{"formula": "Zr2CrAg", "sg": "P4/mmm", "xc": "PBEsol+DMFT", "electronic heat capacity coefficient γ [mJ/(mol K²)]": 12.596}
{"formula": "Co4NiTa", "sg": "F-43m", "xc": "PBEsol+DMFT", "electronic heat capacity coefficient γ [mJ/(mol K²)]": 70.44}
{"formula": "Mn3Si", "sg": "Pm-3n", "observed": "Mn3Si (Fm-3m): Sommerfeld coefficient = 68.8 mJ/(mol K²) (roughly, at low temperatures, from the heat capacity, on a polycrystal)", "xc": "PBEsol+DMFT", "electronic heat capacity coefficient γ [mJ/(mol K²)]": 34.264}
{"formula": "TiZrHf6O2", "sg": "P4/mmm", "xc": "PBEsol+DMFT", "electronic heat capacity coefficient γ [mJ/(mol K²)]": 18.52}
{"formula": "Ga5IrNb", "sg": "P4/mmm", "case": "lattice fixed to that of ZrIrGa5", "xc": "PBEsol+DMFT", "electronic heat capacity coefficient γ [mJ/(mol K²)]": 7.567}
{"formula": "Al5CuAgCo", "sg": "P3m1", "xc": "PBEsol+DMFT", "electronic heat capacity coefficient γ [mJ/(mol K²)]": 6.088}
{"formula": "NiSe2", "sg": "P-3m1", "observed": "NiSe2 (Pa-3): Sommerfeld coefficient = 8.49 mJ/(mol K²) (by heat capacity)", "xc": "PBEsol+DMFT", "electronic heat capacity coefficient γ [mJ/(mol K²)]": 3.399}
{"formula": "GaMo2C MAX phase(10-10) surface", "sg": "P63/mmc", "case": "5.3 Å thin film", "xc": "PBEsol+DMFT", "electronic heat capacity coefficient γ [mJ/(mol K²)]": 14.512}
{"formula": "Fe3PdTe8", "sg": "C2/m", "xc": "PBEsol+DMFT", "electronic heat capacity coefficient γ [mJ/(mol K²)]": 50.96}
{"formula": "ZnNi3", "sg": "Pm-3m", "xc": "PBEsol+DMFT", "electronic heat capacity coefficient γ [mJ/(mol K²)]": 35.784}
{"formula": "AlZn2Ru4Ge", "sg": "P4/mmm", "xc": "PBEsol+DMFT", "electronic heat capacity coefficient γ [mJ/(mol K²)]": 23.728}
{"formula": "Hf2VSe4S2", "sg": "C2/m", "xc": "PBEsol+DMFT", "electronic heat capacity coefficient γ [mJ/(mol K²)]": 44.082}
{"formula": "Ir8Fe", "sg": "I4/mmm", "case": "(001)-plane biaxial strain: +1%", "xc": "PBEsol+DMFT", "electronic heat capacity coefficient γ [mJ/(mol K²)]": 29.538}
{"formula": "Bi6RuO12", "sg": "R-3", "xc": "PBEsol+DMFT", "electronic heat capacity coefficient γ [mJ/(mol K²)]": 44.74}
{"formula": "MgScTiCSn", "sg": "Pmmm", "xc": "PBEsol+DMFT", "electronic heat capacity coefficient γ [mJ/(mol K²)]": 9.185}
{"formula": "LaRuGe", "sg": "P4/nmm", "case": "(100) surface, 4.3 Å film", "xc": "PBEsol+DMFT", "electronic heat capacity coefficient γ [mJ/(mol K²)]": 8.487}
{"formula": "TiWNiAl5", "sg": "P2", "case": "-1.5% uniaxial strain along [010]", "xc": "PBEsol+DMFT", "electronic heat capacity coefficient γ [mJ/(mol K²)]": 13.312}
{"formula": "NiPtCo6", "sg": "C2/m", "case": "under uniaxial strain of +1.2% in the [100] direction", "xc": "PBEsol+DMFT", "electronic heat capacity coefficient γ [mJ/(mol K²)]": 127.68}
{"formula": "Ni2PtCo3", "sg": "P2/m", "case": "under uniaxial strain of +1.5% in the [010] direction", "xc": "PBEsol+DMFT", "electronic heat capacity coefficient γ [mJ/(mol K²)]": 111.72}
{"formula": "NiCoLa2Se6", "sg": "R-3", "xc": "PBEsol+DMFT", "electronic heat capacity coefficient γ [mJ/(mol K²)]": 24.89}
{"formula": "In6CuCo5", "sg": "Cmmm", "xc": "PBEsol+DMFT", "electronic heat capacity coefficient γ [mJ/(mol K²)]": 51.47}
{"formula": "Y2TiIrSi2", "sg": "P-4m2", "case": "on the lattice of Y2TiCoSi2", "xc": "PBEsol+DMFT", "electronic heat capacity coefficient γ [mJ/(mol K²)]": 21.174}
{"formula": "Al3Cr4", "sg": "I4/mmm", "case": "(001)-plane biaxial strain: +1.6%", "xc": "PBEsol+DMFT", "electronic heat capacity coefficient γ [mJ/(mol K²)]": 33.005}
{"formula": "Ga2Ni2Se5", "sg": "P-3m1", "xc": "PBEsol+DMFT", "electronic heat capacity coefficient γ [mJ/(mol K²)]": 20.988}
{"formula": "Pt4IrCo", "sg": "C2/m", "xc": "PBEsol+DMFT", "electronic heat capacity coefficient γ [mJ/(mol K²)]": 60.24}
{"formula": "PtCo2(001) surface", "sg": "I41/amd", "case": "11.0 Å thin film", "xc": "PBEsol+DMFT", "electronic heat capacity coefficient γ [mJ/(mol K²)]": 69.69}
{"formula": "A15 V3Si", "sg": "Pm-3n", "case": "+0.8% uniaxial strain along [111]", "observed": "unstrained V3Si (A15, Pm-3n): Sommerfeld coefficient = 56 mJ/(mol K²) (unirradiated, derived from upper critical field slope, Hc2 slope and resistivity)", "xc": "PBEsol+DMFT", "electronic heat capacity coefficient γ [mJ/(mol K²)]": 24.404}
{"formula": "CaLaNi2Si4", "sg": "Amm2", "case": "+1% biaxial strain in the (100) plane", "xc": "PBEsol+DMFT", "electronic heat capacity coefficient γ [mJ/(mol K²)]": 7.584}
{"formula": "RbCo2P2", "sg": "I4/mmm", "case": "on the lattice of CsCo2P2", "xc": "PBEsol+DMFT", "electronic heat capacity coefficient γ [mJ/(mol K²)]": 6.240}
{"formula": "MgV4C2Sb", "sg": "P-6m2", "xc": "PBEsol+DMFT", "electronic heat capacity coefficient γ [mJ/(mol K²)]": 21.928}
{"formula": "211 MAX phase AlV2C", "case": "(11-20)-plane biaxial strain: -0.8%", "observed": "unstrained AlV2C (MAX phase, P63/mmc): Sommerfeld coefficient = 9.08 mJ/(mol K²) (low-temperature heat capacity)", "xc": "PBEsol+DMFT", "electronic heat capacity coefficient γ [mJ/(mol K²)]": 7.108}
{"formula": "Mn4Al3", "case": "(001) film, about 10 Å thick ({100} on the underlying cubic axes), with Cd for the outermost Al", "xc": "PBEsol+DMFT", "electronic heat capacity coefficient γ [mJ/(mol K²)]": 27.076}